{"formula": "monoclinic GaInS₂Se", "sg": "Cm", "case": "biaxially strained by +1.5% in the (001) plane", "xc": "r²SCAN+SOC", "average volume per atom [Å³ per atom]": 25.7}
{"formula": "Ti2Ni2AlBi", "sg": "I-42d", "case": "Bi vacancy", "xc": "r²SCAN with HSE06 band edges", "donor level (+/0) above E_v [eV]": 0.46, "donor level (+/0) below E_c [eV]": 0.20}
{"formula": "orthorhombic InIrSr", "sg": "Pnma", "xc": "DFT (r2SCAN)", "imaginary part of the interband dielectric function at 0.5 eV": 36, "imaginary part of the interband dielectric function at 0.75 eV": 35, "imaginary part of the interband dielectric function at 1 eV": 30, "imaginary part of the interband dielectric function at 1.25 eV": 24, "imaginary part of the interband dielectric function at 1.5 eV": 22, "imaginary part of the interband dielectric function at 2 eV": 23}
{"formula": "monolayer MoSe2 on Td-MoTe2", "xc": "r²SCAN+rVV10", "unrelaxed separation energy per unit area [J m⁻²]": 0.274, "equilibrium interlayer distance d_eq [angstrom]": 3.499, "work function Φ of the contact [eV]": 4.721, "vacuum level shift on adding the 2D layer [eV]": 0.061}
{"formula": "cubic IrSi₂", "sg": "Fm-3m", "xc": "sX-LDA", "N(E) within ~0.2 eV of E_F [states/eV per atom]": 0.286, "mean magnitude of the group velocity on the Fermi surface [10⁵ m/s]": 9.591}
{"formula": "monoclinic Sr₅N₂Se₂", "sg": "C2/m", "case": "at a temperature of 300 K", "xc": "r²SCAN+rVV10", "lattice thermal conductivity along the a axis [W m⁻¹ K⁻¹]": 2.0, "b-axis lattice thermal conductivity [W m⁻¹ K⁻¹]": 2.4, "κ_ph ∥ c [W m⁻¹ K⁻¹]": 1.8}
{"formula": "monoclinic BaCsP₃", "sg": "C2/m", "xc": "r²SCAN+rVV10", "principal component of the electric field gradient at the cesium site [×10²¹ V/m²]": -5.99, "η_Q(Cs)": 0.78, "magnitude of e²qQ/h at the Cs site [MHz]": 0.497, "highest Cs NQR frequency [MHz]": 0.100, "principal component of the electric field gradient at the barium site [×10²¹ V/m²]": 7.44, "η_Q(Ba)": 0.12}
{"formula": "hexagonal Ti₃AlN₂", "sg": "P6₃/mmc", "xc": "DFT (r2SCAN)", "ρ (I ∥ a) at 300 K [μΩ·cm]": 61, "ρ (I ∥ c) at 300 K [μΩ·cm]": 72}
{"formula": "rhombohedral MgRb₄Br₆", "sg": "R-3c", "xc": "r²SCAN+rVV10", "mean Rb Bader volume [Å^3]": 28.4, "mean Mg Bader volume [Å^3]": 6.1, "mean Br Bader volume [Å^3]": 41.7}
{"formula": "tetragonal AuNi₄La₂As₃", "sg": "P-4m2", "xc": "DFT (r2SCAN)", "lightness (L*)": 74, "CIELAB a* (+ red, − green)": -1, "b*": 3, "C*": 3}
{"formula": "InMoO4", "sg": "Cmmm", "case": "at 300 K", "xc": "r²SCAN+U", "median heat-carrier MFP [nm]": 20, "median phonon group velocity (heat-carrying modes) [km s⁻¹]": 3.7, "median relaxation time τ of the heat carriers [ps]": 5.1}
{"formula": "hexagonal SnTiO₃", "sg": "P6₃22", "xc": "hybrid DFT (HSE06)", "computed energy band gap [eV]": 1.69, "expt.": "SnTiO3 (R-3): band gap = 1.82 eV (powder, diffuse reflectance)"}
{"formula": "tetragonal CaSr₄O₅", "sg": "I4/m", "xc": "DFT (r2SCAN)", "total (electronic + ionic) dielectric constant": 19.3}
{"formula": "film of Ca₄Al₆O₁₃(100) on KLaS₂(10-14)", "xc": "r²SCAN+rVV10 with HSE06 band edges", "VBM of Ca₄Al₆O₁₃ relative to KLaS₂ [eV]": -1.13, "CBM of Ca₄Al₆O₁₃ relative to KLaS₂ [eV]": 1.02}
{"formula": "rhombohedral La₄Sr₃O₉", "sg": "R3", "xc": "DFT (r2SCAN)", "phonon free energy at 50 K [meV atom⁻¹]": 42, "phonon free energy at 100 K [meV atom⁻¹]": 39, "phonon free energy at 200 K [meV atom⁻¹]": 22, "phonon free energy at 298 K [meV atom⁻¹]": -4, "phonon free energy at 600 K [meV atom⁻¹]": -124, "phonon free energy at 1000 K [meV atom⁻¹]": -341}
{"formula": "orthorhombic ZnRu₆Nb₅", "sg": "Cmmm", "xc": "DFT (r2SCAN)", "niobium 4d occupation number per atom": 4.1, "occupied Nb 4d band center relative to the Fermi level [eV]": -3.43, "ruthenium 4d occupation number per atom": 7.3, "occupied Ru 4d band center relative to the Fermi level [eV]": -3.30, "zinc 3d occupation number per atom": 10, "occupied Zn 3d band center relative to the Fermi level [eV]": -7.45}
{"formula": "triclinic WNa₄O₅", "sg": "P-1", "xc": "DFT (r2SCAN)", "magnetization M [μB/atom]": 0.00}
{"formula": "KCrF3", "sg": "P4/mmm", "xc": "r²SCAN+U", "dE_g/dP [meV/GPa]": -36.1, "computed dE_g/d ln V [eV]": 2.39, "computed volume deformation potential of the minimum direct band gap [eV]": 2.23, "fractional change in magnetic moment per fractional change in volume": 0.11, "bulk modulus under hydrostatic loading [GPa]": 66.3}
{"formula": "triclinic Te₂O₃F₂", "sg": "P-1", "xc": "r²SCAN+rVV10", "heat of formation [eV atom⁻¹]": -1.57}
{"formula": "orthorhombic TiBi₂O₅", "sg": "Cmc2₁", "case": "temperature: 300", "xc": "hybrid DFT (HSE06)", "HSE06 BTE lattice thermal conductivity κ_L in the best-conducting direction at 300 K [W m⁻¹ K⁻¹]": 1.89, "directionally averaged lattice thermal conductivity κ_L of the isotopically pure crystal at 300 K from the HSE06 phonon BTE [W m⁻¹ K⁻¹]": 1.47, "relative contribution of four-phonon processes to the scattering of heat-carrying modes at 300 K, from the Boltzmann transport equation with HSE06 [%]": 21.9, "phonon mean free path at 50% cumulative lattice thermal conductivity at 300 K (BTE, HSE06) [nm]": 4.5, "BTE-calculated a-axis lattice thermal conductivity κ_L at T = 300 K at the HSE06 level [W m⁻¹ K⁻¹]": 1.16, "b-axis lattice thermal conductivity at 300 K (HSE06, phonon BTE) [W m⁻¹ K⁻¹]": 1.36}
{"formula": "orthorhombic Ga₂Pt₃Pd₃", "sg": "Pmmm", "xc": "DFT (r2SCAN)", "optical absorption per unit volume of a small spherical particle in water between 400 and 700 nm [μm²/μm³]": 11, "optical absorption per unit volume of a small spherical particle in water between 700 and 1350 nm [μm²/μm³]": 4.1}
{"formula": "monoclinic LuB₁₂H₁₂", "sg": "C2/c", "xc": "hybrid DFT (HSE06)", "maximum magnitude of the atomic-sphere moment μ(Lu) [Bohr magnetons]": 0.18}
{"formula": "15R-SiC", "case": "Al on the C site (Al_C), Wyck. 3a, frac. coords. 0 0 0.05, most defect-favoring growth limit", "xc": "r²SCAN with HSE06 band edges", "energy of defect formation with the Fermi level at the gap centre [eV]": 7.30}
{"formula": "monoclinic PaScRb₂S₄", "sg": "P2/m", "xc": "r²SCAN+rVV10", "average volume per atom [Å³ per atom]": 25.7}
{"formula": "Y2MnIr3Si4", "sg": "P-4m2", "xc": "DFT (r2SCAN)", "remark": "metallic, and in good metals electrons carry most of the heat", "Pugh ratio (K/G)": 2.97, "longitudinal sound velocity v_L [km s⁻¹]": 5.06, "shear wave velocity [km s⁻¹]": 2.44, "average sound velocity [km s⁻¹]": 2.74, "θ_Debye [K]": 320, "minimum lattice thermal conductivity κ_min [W m⁻¹ K⁻¹]": 0.85}
{"formula": "tetragonal ZnY₂BaSe₅", "sg": "I4/mcm", "xc": "hybrid DFT (HSE06)", "computed energy band gap [eV]": 1.38}
{"formula": "epsilon-TiO", "case": "biaxially strained by +1.5% in the (0001) plane", "xc": "DFT-PBEsol", "lowest zone-center optical phonon frequency (negative if imaginary) [cm⁻¹]": 250.5}
{"formula": "FeCoRh4Ga2", "sg": "P4/mmm", "xc": "DFT (r2SCAN)", "11 component of the elastic stiffness tensor in Voigt notation [GPa]": 369, "12 component of the elastic stiffness tensor in Voigt notation [GPa]": 124, "13 component of the elastic stiffness tensor in Voigt notation [GPa]": 164, "33 component of the elastic stiffness tensor in Voigt notation [GPa]": 326, "44 component of the elastic stiffness tensor in Voigt notation [GPa]": 121, "66 component of the elastic stiffness tensor in Voigt notation [GPa]": 80.5}
{"formula": "Y(0001)/rock salt-type ZrC(001) interface", "xc": "r²SCAN+rVV10", "reversible work per unit area to separate the interface into two free surfaces [J m⁻²]": 2.59, "adhesion energy W_ad (capped at twice the metal's surface energy) [J m⁻²]": 2.42, "Young's contact angle [deg]": 0, "interlayer distance at the interface [angstrom]": 2.34}
{"formula": "Fd-3m LiGa(110) on Ama2 Sr2GeSe4(100)", "xc": "r²SCAN+rVV10", "remark": "this method failed a lab check: work of separation", "work per unit area to separate the interface into two free surfaces [J m⁻²]": 0.873}
{"formula": "tetragonal In₈CuAgNi₂", "sg": "P422", "case": "Au on the Ni site (Au_Ni) (site 2 of 2), on 1 of 4 sublattice sites", "xc": "DFT (r2SCAN)", "substitution energy E_sub [eV]": -0.14}
{"formula": "Fe2SiO4", "sg": "Pnma", "xc": "r²SCAN+U", "heat of formation [eV atom⁻¹]": -2.20, "expt.": "formation enthalpy = -2.129 eV/atom (298 K)"}